dysprosium oxysulfate (Dy2O2(SO4)) in C2/c, no. 15 by r²SCAN -> effective mass of electrons 1.10 m_0
Ca4As2BrI in R-3m, no. 166 by GGA-PBEsol -> static ε_r 13.3
Zn3Ga2Cr12Se24 in I-4m2, no. 119 by r²SCAN -> hole effective density of states (Nv) at room temperature 3.1e+20 per cm³, energy offset ΔE to the next same-spin valence band 0.00 eV, separation of the valence-band edges of the two spin channels 0.16 eV
NdCd(110) on ZnF2(110) by r2SCAN+rVV10 with HSE06 band edges (remark: this method failed a lab check: a barrier's change between two metals on one substrate; 4f levels left out) -> Schottky barrier height for electrons 1.09 eV, Schottky barrier height for holes 5.06 eV
MgF2(100)/Ba5Sb4(100) heterojunction by r2SCAN+rVV10 with HSE06 band edges -> valence band offset (film relative to the substrate) -6.92 eV, conduction band offset (film relative to the substrate) 2.00 eV
InP(111)B/Ge2Sb2Te5(0001) heterojunction by r2SCAN+rVV10 with HSE06 band edges -> valence band offset (film relative to the substrate) -0.13 eV, conduction band offset (film relative to the substrate) 0.92 eV
Lu3Al2 in P4_2/mnm, no. 136 by r²SCAN -> formation enthalpy -0.36 eV/atom
Tl2AgCu2F7 in I4/mmm, no. 139 by r²SCAN -> magnitude of the Cu spin magnetic moment with spin-orbit coupling 0.75 μB
Ti5Mn2Ga in I4/mmm, no. 139 by r²SCAN -> shortest Ti–Mn distance 2.55 Å, shortest Ti–Ga distance 2.83 Å, Ti–Ti nearest-neighbor distance 2.83 Å
high-temperature monoclinic chromium(III) iodide by r2SCAN+U+rVV10 -> average on-site harmonic force constant for chromium 143 N/m, average on-site harmonic force constant for iodine 72 N/m
Ca3Hg2In in P4/mmm, no. 123 by r²SCAN -> density of states at the Fermi energy including spin-orbit interaction 0.46 per eV per atom
Ca8Zn2In in Imm2, no. 44 by r²SCAN -> Ca 3d projected DOS at the Fermi level (states/eV per Ca atom) 0.53, Zn 3d projected DOS at the Fermi level (states/eV per Zn atom) 0.003, In 5s projected DOS at the Fermi level (states/eV per In atom) 0.006, In 5p projected DOS at the Fermi level (states/eV per In atom) 0.52
HfWN in P4/nmm, no. 129 by r²SCAN -> density ρ 15.75 g/cm³, mean nearest-neighbor separation 2.217 Å, unit-cell edge length a 3.195 Å, c 7.771 Å, mean radius of the first coordination shell around the tungsten site 2.198 Å
Li5AgHg3Sb4 in P-43m, no. 215 by r2SCAN+rVV10 -> formation enthalpy -0.33 eV/atom
Hg2Cd(AsF6)F in P31c, no. 159 by r2SCAN+rVV10 -> volume per atom 17.2 A^3/atom
barium zincate (BaZnO2) in P3_121, no. 152, +1% uniaxial strain along [0001] by HSE -> unit-cell edge length a 5.875 Å, c 6.800 Å, density ρ 5.753 g/cm³, mean nearest-neighbor separation 2.113 Å, minimum distance from Zn to its nearest neighbors 1.936 Å, distance from Zn to its farthest first-shell neighbor 2.034 Å; vs expt.: unstrained BaZnO2 (hexagonal, distorted low-quartz type, P3121): a = 5.927 Å
HgCd2Te2Se in Cmc21 by r2SCAN+rVV10 -> average on-site harmonic force constant for mercury 63 N/m, average on-site harmonic force constant for cadmium 79 N/m, average on-site harmonic force constant for tellurium 105 N/m, average on-site harmonic force constant for selenium 109 N/m
chalcopyrite AGSe, at 1.5 GPa by HSE -> lowest Γ-point phonon frequency excluding acoustic modes (imaginary reported as negative) 26.22 cm^-1
calcium tungsten oxide (CaWO4) in I4_1/amd, no. 141, (100) facet, 7.4 Å film by HISS -> surface electron affinity (EA) 2.38 eV
orthorhombic copper germanium selenide by r²SCAN -> volume per atom 21.6 A^3/atom; vs expt.: Cu2GeSe3 (Cc): volume 21.48 Å³/atom (293 K, diffraction)
Rb2TeSe4 in C2/m by r²SCAN -> formation enthalpy -0.74 eV/atom
RbTi2V3O12 in R-3c, no. 167 by r2SCAN+U -> incompressibility 99 GPa
V3CoNi3Si5 in R3m, no. 160 by BEEF-vdW -> calculated E_g 0.00 eV
CuSe2Br in P2_1/c, no. 14 by r2SCAN+rVV10 -> magnitude of e²qQ/h at the Br site 105 MHz, highest pure quadrupole resonance frequency of bromine 57.6 MHz
TlCoFe2Br8 in P1 by r2SCAN+U+rVV10 -> hole effective density of states (Nv) at room temperature 2.8e+20 per cm³, energy offset ΔE to the next same-spin valence band 0.64 eV, separation of the valence-band edges of the two spin channels 0.39 eV
β-zirconium monosilicide in Cmcm, no. 63, Ge-on-Si substitution, 1 in 12 by r2SCAN+SOC -> substitution energy 0.28 eV
Li2Ge3Br8 in C2/m, no. 12 by r2SCAN+rVV10 -> energy separation ΔE to the next valence band 0.04 eV
NaGa3N3H in R3m, no. 160 by HSE -> magnetization M 0.00 Bohr magnetons per atom
CuZnPu2O8 in Cmmm, no. 65 by r2SCAN shifted to the HSE06 gap -> calculated absorption onset relative to the band gap 0.11 eV, direct-transition absorption onset at α = 10 × 10⁴ cm⁻¹ 2.62 eV, α_dir(589 nm) 0.00 per μm, limiting efficiency of a 0.5-micrometre-thick solar cell based on the direct absorption spectrum 15.1 %
BaPdWO6 in P312, no. 149 by r²SCAN -> average Bader charge of Ba 1.72 e, average Bader charge of Pd 1.52 e, average Bader charge of W 3.12 e, average Bader charge of O -1.06 e
CuBe in Pm-3m by r²SCAN -> phonon energy at which the cumulative resistivity at 77 K reaches 50% of its total 18 meV
Mg2PdAgAu4 in P4/mmm, no. 123 by r²SCAN -> average Bader charge of Mg 1.64 e, average Bader charge of Pd -0.38 e, average Bader charge of Ag -0.15 e, average Bader charge of Au -0.68 e